DFT results

- Ba2RuPtP in P4/nmm: r2SCAN+rVV10 convex hull distance ΔE_hull 78 meV atom⁻¹, cohesive energy (E_coh) 5.01 eV per atom, density of states at the Fermi level 0.42 per eV per atom, unrenormalised electronic heat capacity coefficient 4.90 mJ/(mol K²), density 7.37 g/cm3, ΔEf with SOC -0.813 eV per atom
- amorphous Sn0.66Ga0.34O1.83: r2SCAN+rVV10 (remark: a learned potential made the glass) vibrational entropy at room temperature 2.32 k_B per atom, zero-point energy per atom 69.8 meV atom⁻¹
- orthorhombic Y6ZnIn5 in Cmmm: r²SCAN convex hull distance ΔE_hull 28 meV atom⁻¹, cohesive energy (E_coh) 3.76 eV per atom, density of states at the Fermi level 0.47 per eV per atom, unrenormalised electronic heat capacity coefficient 13.3 mJ/(mol K²), density 6.29 g/cm3
- monoclinic Ti3Se4 in C2/m: PBEsol+DMFT Sommerfeld parameter γ 23.632 mJ/(mol K²)
- orthorhombic HfTaW14 in Cmmm: r²SCAN convex hull distance ΔE_hull 40 meV atom⁻¹, cohesive energy (E_coh) 7.89 eV per atom, density of states at the Fermi level 0.35 per eV per atom, unrenormalised electronic heat capacity coefficient 13.4 mJ/(mol K²), density 18.75 g/cm3, ΔEf with SOC -0.017 eV per atom
- orthorhombic Sc2FeRh5 in Pbam: r²SCAN convex hull distance ΔE_hull 22 meV atom⁻¹, cohesive energy (E_coh) 5.62 eV per atom, density of states at the Fermi level 0.72 per eV per atom, unrenormalised electronic heat capacity coefficient 13.60 mJ/(mol K²), density 9.27 g/cm3
- orthorhombic Hf3InP in Cmcm: r²SCAN convex hull distance ΔE_hull 90 meV atom⁻¹, cohesive energy (E_coh) 5.65 eV per atom, density of states at the Fermi level 0.62 per eV per atom, unrenormalised electronic heat capacity coefficient 7.35 mJ/(mol K²), density 10.92 g/cm3, ΔEf with SOC -0.681 eV per atom
- trigonal Ti2Rh3Sn in P-3m1: r²SCAN convex hull distance ΔE_hull 50 meV atom⁻¹, cohesive energy (E_coh) 5.57 eV per atom, density of states at the Fermi level 0.73 per eV per atom, unrenormalised electronic heat capacity coefficient 10.38 mJ/(mol K²), density 9.31 g/cm3, ΔEf with SOC -0.746 eV per atom
- SrIn2Sn3 in C2/c: r²SCAN convex hull distance ΔE_hull 101 meV atom⁻¹, cohesive energy (E_coh) 2.95 eV per atom, density of states at the Fermi level 0.47 per eV per atom, unrenormalised electronic heat capacity coefficient 6.72 mJ/(mol K²), density 6.55 g/cm3, ΔEf with SOC -0.224 eV per atom
- cubic PtAlGe in F-43m: r²SCAN convex hull distance ΔE_hull 55 meV atom⁻¹, cohesive energy (E_coh) 5.07 eV per atom, density of states at the Fermi level 0.34 per eV per atom, unrenormalised electronic heat capacity coefficient 2.43 mJ/(mol K²), density 9.40 g/cm3, ΔEf with SOC -0.680 eV per atom
- rhombohedral Sr4CrRe2O12 in R-3m: r2SCAN+U convex hull distance ΔE_hull 0.0 meV atom⁻¹, density of states at the Fermi level 0.20 per eV per atom, unrenormalised electronic heat capacity coefficient 8.9 mJ/(mol K²), density 6.87 g/cm3, ΔEf with SOC -2.667 eV per atom
- Cr3Si-type V3Ge: PBEsol+DMFT Sommerfeld parameter γ 24.068 mJ/(mol K²); vs observed: Sommerfeld coefficient 32.32 mJ/(mol K²) (by relaxation calorimetry, on a polycrystal)
- SrCuP2O7 in P21/c: r²SCAN constant-volume heat capacity at 50 K 31 J/(mol K), constant-volume heat capacity at 100 K 80 J/(mol K), constant-volume heat capacity at 200 K 144 J/(mol K), constant-volume heat capacity at 298 K 183 J/(mol K), constant-volume heat capacity at 600 K 238 J/(mol K), constant-volume heat capacity at 1000 K 260 J/(mol K)
- monoclinic La2AlCrO6 in C2/m: r2SCAN+U phonon contribution to the entropy (T = 50 K) 12 J/(mol K), phonon contribution to the entropy (T = 100 K) 46 J/(mol K), phonon contribution to the entropy (T = 200 K) 123 J/(mol K), phonon contribution to the entropy (T = 298 K) 192 J/(mol K), phonon contribution to the entropy (T = 600 K) 342 J/(mol K), phonon contribution to the entropy (T = 1000 K) 464 J/(mol K)
- Zr3Pd2Zn4 in Cccm: r²SCAN convex hull distance ΔE_hull 41 meV atom⁻¹, cohesive energy (E_coh) 3.95 eV per atom, density of states at the Fermi level 0.49 per eV per atom, unrenormalised electronic heat capacity coefficient 10.35 mJ/(mol K²), density 8.29 g/cm3
- Mg3In2Sn4 in C2/m: r²SCAN convex hull distance ΔE_hull 132 meV atom⁻¹, cohesive energy (E_coh) 2.55 eV per atom, density of states at the Fermi level 0.42 per eV per atom, unrenormalised electronic heat capacity coefficient 8.91 mJ/(mol K²), density 5.82 g/cm3, ΔEf with SOC 0.003 eV per atom